Computed values

Al$_5$Ac$_3$O$_{12}$ [#230]; an estimate of Ce³⁺'s light (r²SCAN+U ΔSCF and a learned potential's force constants); estimated Stokes shift of Ce³⁺ 0.29 eV; estimated width of each of Ce³⁺'s two emission bands at 300 K 232 meV